1. Li3HgTl2 intermetallic [P-3m1, #164]: a learned potential, quasi-harmonic to first order, on a structure that the potential relaxed and DFT didn't αL (directional avg., 300 K, ML potential) 33.7 ppm/°C, average Grüneisen parameter at 300 K from a machine-learning potential 1.69, thermal pressure coefficient at 300 K from a machine-learning potential 3.43 MPa/K, MLIP-predicted coefficient of thermal expansion αa at 300 K 32.8 ppm/°C, coefficient of thermal expansion in the b direction at 300 K calculated with a machine learning interatomic potential 32.8 ppm/°C, axial thermal expansivity (1/c)(dc/dT) at 300 K from an ML potential 35.4 ppm/°C
2. BaSnS2 [P21/c]: r²SCAN+rVV10 net magnetic moment μ 0.0 μ_B/atom
3. WMoSe4 [P-6m2], -1.2% biaxial strain in the (0001) plane: PBE+D3(BJ) volume 19 Å3/atom
4. Y, (0001) film, about 11 Å thick, with Zr for the outermost Y: DFT-PBE D(E) averaged from about 0.2 eV below to about 0.2 eV above EF 1.930 states/eV per atom
5. manganese zinc germanide (Mn2ZnGe) [P4/mmm, #123]: DFT-r2SCAN theoretical density 7.32 g/cm³, E_compound − E_competing phases 34 meV per atom, cohesive energy 3.08 eV per atom, D(EF) 0.33 per eV per atom
6. cesium tantalum telluride (CsTaTe3) [P63/mmc, #194], compare: unasked: DFT (LDA) DFT-LDA bandgap Eg 0.00 eV
7. ZrNI [P21/c, #14]: r²SCAN+rVV10 theoretical density 5.27 g/cm³, E_compound − E_competing phases -131 meV per atom, cohesive energy 5.74 eV per atom [observed: ZrNI (FeOCl type, Pmmn): density = 5.31 g/cm³ (X-ray density, X-ray powder diffraction)]
8. vanadium chloride (VCl3) [R-3, #148]: r²SCAN+rVV10 volume 22 Å3/atom [observed: volume = 22.62 Å³/atom (diffraction)]
9. Ni3ZnAl2 intermetallic [P-3m1, #164], NM calculation: DFT-r2SCAN theoretical density 7.00 g/cm³, cohesive energy 4.30 eV per atom, D(EF) 0.47 per eV per atom
10. Ca2NBr [R-3m, #166]: DFT-r2SCAN computed Kane energy parameter of the lowest vertical band-to-band transition 0.46 eV
11. vanadium molybdenum nitride (VMoN2) [P-3m1, #164], (10-10) slab, 7.2 Å thick layer: DFT-PBEsol D(E) averaged from about 0.2 eV below to about 0.2 eV above EF 0.636 states/eV per atom
12. lithium uranium oxide (Li4UO5) [I4/m, #87]: r²SCAN+U net magnetic moment μ 0.0 μ_B/atom
13. InNbP2Br2 [Pm, #6]: HSE06@PBE computed minimum vertical band gap 1.362 eV
14. Zr6FeZn2 [P-62m]: DFT-PBE theoretical density 6.85 g/cm³, E_compound − E_competing phases 0 meV per atom, cohesive energy 5.11 eV per atom, D(EF) 1.20 per eV per atom
15. scandium cobalt boride (ScCo3B2) [P6/mmm, #191], NM calculation: DFT-r2SCAN theoretical density 6.72 g/cm³, cohesive energy 5.55 eV per atom, D(EF) 0.513 per eV per atom
16. PbCl2-type ThS2 [Pnma, #62]: DFT-r2SCAN me* 0.76 m₀
17. lead silicide (PbSi9) [I-4, #82]: GW (G0W0 from PBEsol) computed minimum vertical band gap 1.463 eV
18. α-LiMgN [F-43m, #216]: DFT-r2SCAN net magnetic moment μ 0.0 μ_B/atom
19. lithium holmium sulfide (LiHoS2) [R-3m, #166]: DFT-PBE volume 20 Å3/atom
20. ZnGe4S5 [P3m1, #156]: r²SCAN+rVV10 effective electron mass mn* in the direction of lowest mass 0.39 m₀, largest principal value of the conduction-band effective mass tensor 0.44 m₀, electron density-of-states effective mass 1.42 m₀, vertical energy gap from the conduction band edge to the next band up 0.99 eV, minimum interband spacing to the next-higher band over near-edge electron states 0.69 eV, energy separation between the CBM and the opposite-spin conduction band edge 0.00 eV
21. NbC [P-6m2], on the lattice of NbN: DFT (LDA) Debye temperature derived from elastic moduli 611.5 K [observed: unstrained NbC (NaCl type, Fm-3m): Debye temperature = 637 K (298 K, diffraction, X-ray Debye-Waller factors)]
22. cerium nickel silicide (CeNi4Si) [Cmmm, #65]: DFT-r2SCAN volume 14 Å3/atom
23. lithium vanadium oxide (Li2VO3) [C2/m, #12]: DFT-r2SCAN net magnetic moment μ 0.0 μ_B/atom
24. rhodium iridium sulfide (RhIrS3) [P2/c, #13], temperature: 300: Boltzmann equation in PET-MAD, on a structure that the potential relaxed and DFT didn't off-diagonal share of the lattice thermal conductivity at 300 K in an MLIP-based BTE calculation 1 %, four-phonon scattering fraction for heat-carrying phonons at 300 K (BTE, MLIP) 2 %, phonon mean-free-path at a normalised accumulated thermal conductivity of 0.5 at 300 K (Peierls–Boltzmann equation, ML interatomic potential) 109.4 nm
25. Ac2Th2O6Te [P4/nmm, #129]: DD-r²SCANH with spin-orbit coupling DD-r²SCANH direct–fundamental gap difference Eg,dir − Eg 0.00 eV
26. BiMg3Br3 [Pm-3m]: r²SCAN+rVV10, averaged at 300 K ⟨mh*⟩ 0.62 m₀
27. NaMg2Pd2Pt [P4/mmm], wavelength: 633, thickness: 10: DFT-r2SCAN minimum plasma frequency over polarization directions 4.59 eV, second-highest principal plasma energy divided by the highest 1, R at 633 nm 63 %, −ε1/ε2 at 633 nm 0.62, lightness L* 83, red–green coordinate a* 0.00
28. Si_(1−x)Ge_x (x = 35%) doped with 10^20 cm⁻³ Ga and grown at 800 °C: HSE (25% exact exchange in Si, 33% in Ge) defect energies with mass action log10 hole carrier concentration (cm-3) 20.00, log10 of the compensating charge concentration in cm⁻³ 12.94, thermodynamic supersaturation 0.0537 eV
29. Zn4N2Te [R3]: DFT-r2SCAN theoretical density 4.70 g/cm³, cohesive energy 2.67 eV per atom
30. sodium tantalum tungsten oxide (NaTaWO6) [Ima2, #46]: DFT-r2SCAN shear modulus 59.4 GPa, Young's modulus of elasticity 148 GPa
31. cadmium magnesium nitride (CdMg2N2) [P-3m1, #164]: DFT-PBEsol volume 13 Å3/atom
32. L10 PtZn [P4/mmm]: DFT-PBE D(E) averaged from about 0.2 eV below to about 0.2 eV above EF 0.214 states/eV per atom, Fermi-surface average of vF 11.64 10⁵ m/s, Drude ħω_p (rms average over x, y and z) 7.531 eV, in-plane Drude plasma frequency 6.764 eV, ωp ∥ c 8.868 eV, directionally averaged resistivity–mean free path product 10.41 10⁻¹⁶ Ω m²